r2SCAN+U gives CdCo2F6 [P-31m] a Cd root mean square displacement (1D RMSD) at 0 K of 0.038 Å, a Co root mean square displacement (1D RMSD) at 0 K of 0.043 Å and a F root mean square displacement (1D RMSD) at 0 K of 0.064 Å.

r2SCAN+rVV10 predicts that francisite-type BiCu$_{3}$O$_{8}$Se$_{2}$Br has a Cu spin moment magnitude (with SOC) of 0.67 μ_B and a total m$_{s}$ (with SOC) of 2.99 μB per formula unit.

r²SCAN gives Cs$_{2}$Ga$_{2}$O$_{7}$B$_{2}$ [P2$_{1}$/c, monoclinic] an electron DOS effective mass of 0.47 m_e, an effective density of states in the conduction band at room temperature of 8e+18 cm⁻³, an E$_{CB2}$ − E$_{CB1}$ of 0.95 eV, a hole mass of 14 m_e, an effective hole mass for density of states calculations of 11 m_e and an effective DOS N$_{v}$ (T = 300 K) of 9.4e+20 cm⁻³.

r²SCAN predicts that BaSrAuZn [Amm2] has a principal EFG component V$_{zz}$ at the Ba site of 3.79 ×10²¹ V/m², an EFG asymmetry (Ba) of 0.53, a Ba NQCC (absolute value) of 21.6 MHz, a frequency of the uppermost Ba NQR line of 11.3 MHz, a principal EFG component V$_{zz}$ at the Sr site of 3.40 ×10²¹ V/m² and an EFG asymmetry (Sr) of 0.78.

r2SCAN+rVV10 predicts that Au$_{2}$KCs$_{3}$H$_{6}$ [P$\bar{3}$m1, trigonal] has an average Bader volume of Cs of 39.4 Å3, an average Bader volume of K of 22.5 Å3, an average Bader volume of Au of 36.4 Å3 and an average Bader volume of H of 11.5 Å3.

r2SCAN with HSE06 band edges predicts that interstitial O in BeSeO3·H2O [P212121] (remark: further charges may be stable) has a (0/-2) charge transition level above the VBM of 4.03 eV and a (0/-2) charge transition level below the CBM of 2.55 eV.

As measured, TiZrCuO5 (P212121) has a volume of 11.01 Å³/atom (295 K, diffraction). r²SCAN gives TiZrCuO$_{5}$ [P2$_{1}$2$_{1}$2$_{1}$, orthorhombic] a cell volume per atom of 11.1 Å³ per atom.

r2SCAN+rVV10 gives Ba$_{2}$K$_{4}$GeP$_{4}$ [Cc, monoclinic] a n(Ge 4p) per atom summed over filled states of 2.6, a n(P 3p) per atom summed over filled states of 4.5 and a P 3p-band center vs. VBM (occupied states) of -1.10 eV.

r²SCAN gives AlB4N5 [I-4m2] (at 10 GPa) a softest optical mode frequency at q = 0 (negative if unstable) of 256.1 cm^-1, a Tr(κ$_{L}$)/3 at room temperature of 284.1 W m⁻¹ K⁻¹, an in-plane (⊥ c) lattice thermal conductivity at room temperature of 347.0 W m⁻¹ K⁻¹ and an average lattice thermal conductivity of the isotopically pure crystal at room temperature of 333.9 W m⁻¹ K⁻¹.

HSE06 predicts that Ba$_{5}$As$_{3}$O$_{12}$S [P2$_{1}$/m, monoclinic] has a calculated smallest direct gap of 1.45 eV.

r2SCAN+SOC predicts that Cd$_{4}$AuRh [P4/mmm, tetragonal] has a DOS near E$_{F}$ (about ±0.4 eV) of 0.335 states/eV per atom.

r2SCAN+rVV10 gives Sr$_{2}$BaS$_{3}$ [Immm, orthorhombic] (absolute temperature 300 K) a κ$_{L}$ along a of 6.3 W m⁻¹ K⁻¹, a lattice thermal conductivity along the b axis of 6.3 W m⁻¹ K⁻¹ and a κ$_{L}$ along c of 5.5 W m⁻¹ K⁻¹.